Computed values

r²SCAN+rVV10 predicts that the (001) facet of monoclinic SnS<sub>2</sub>O<sub>6</sub>F<sub>2</sub> in P2<sub>1</sub>/c (terminated by O over F, from the bulk band edges) has a surface electron affinity of 3.29 eV. r²SCAN gives NiTi on amorphous Al2O3 (remark: a learned potential made the glass) a work function of the parted electrode of 3.59 eV and a unrelaxed work of separation of 2.91 J/m². r²SCAN0 predicts that orthorhombic Bi<sub>2</sub>Ca in Cmcm has a Debye temperature of 150 K. In the lab, it shows a Debye temperature of 157 K (orthorhombic ZrSi2 type, single crystal, calorimetric, low-temperature specific heat in 500 Oe). r²SCAN predicts that orthorhombic Ir<sub>2</sub>Ba<sub>5</sub>O<sub>10</sub> in C222<sub>1</sub> has a distance to the next valence band of its spin of 0.00 eV. r²SCAN predicts that trigonal OsMgPbO<sub>6</sub> in P312 has a field gradient Vzz (Pb) of -3.29 ×10²¹ V/m², a field gradient's asymmetry (Pb) of 0.00, a field gradient Vzz (Mg) of 0.08 ×10²¹ V/m², a field gradient's asymmetry (Mg) of 0.00 and a quadrupole coupling size (Mg) of 0.389 MHz. r²SCAN predicts that Mg on B's site next to Mg on B's site in h-BN in P63/mmc (remark: Mg_B–Mg_B can rearrange into a lower defect) has a binding energy (positive if they attract) (Mg_B(0) + Mg_B(0) → Mg_B–Mg_B(0)) of 2.39 eV and a binding energy (positive if they attract) (Mg_B(-1) + Mg_B(-1) → Mg_B–Mg_B(-2)) of 0.53 eV. r²SCAN+rVV10 with HSE06 band edges gives lithium substituting for strontium (Li<sub>Sr</sub>) in monoclinic Sr<sub>4</sub>SeS<sub>3</sub> in C2/m (Wyckoff 4i, at 0.37 0 0.13 in direct coordinates) (remark: further charges may be stable) a zero phonon line (electron capture at charge 0) of 2.66 eV, a relaxation energy (electron capture at charge 0) of 0.54 eV, a mean phonon energy (electron capture at charge 0) of 24 meV, a lower bound on the Huang Rhys factor (electron capture at charge 0) of 22.8, a classical barrier to nonradiative capture (electron capture at charge 0) of 2.07 eV and an emission peak if radiative (electron capture at charge 0) of 2.12 eV. r²SCAN with HSE06 band edges gives O vacancy in O3-NaRhO2 in R-3m (in the growth that favours it most) a formation energy with Fermi level in mid gap of 1.02 eV. r²SCAN+rVV10 predicts that rhombohedral CsICl<sub>2</sub>(01-12) covered by cubic ZnS(110) has a work of separation of 0.386 J/m², a shortest distance across of 2.47 Å and an interface dipole of 0.658 eV. PET-OMat-S (machine-learned potential) predicts that tetragonal HgBe<sub>2</sub>CdTe<sub>4</sub> in I-42m has a formation energy of -0.29 eV/atom. r²SCAN predicts that orthorhombic AlMnSi in Pnma has a highest phonon frequency of 532 cm-1, a mean phonon frequency of 318 cm-1, a Debye temperature of the mean phonon frequency of 610 K, a widest phonon gap of 0 cm-1, a zero point energy of 59.2 meV/atom and an isochoric specific heat at 298 K of 0.555 J/(g K). r²SCAN+SOC predicts that rhombohedral GeP<sub>3</sub> in R-3m (remark: The undoped crystal's own electrons and holes change the coefficient by 10 μV/K or more up to 10²¹ per cm³ at 300 K, up to 10²¹ at 600 K and up to 10²¹ at 900 K, and the second set's often at heavier doping and lower temperature too. Those values hang on the overlap, and on giving electrons and holes the same relaxation time. r2SCAN can close a real gap. HSE06 gives these bands no gap) has a undoped Seebeck coefficient (a, 300 K) of 4 μV/K, a undoped Seebeck coefficient (a, 600 K) of 8 μV/K, a undoped Seebeck coefficient (a, 900 K) of 12 μV/K, a undoped Seebeck coefficient (c, 300 K) of 2 μV/K, a undoped Seebeck coefficient (c, 600 K) of 4 μV/K and a undoped Seebeck coefficient (c, 900 K) of 6 μV/K.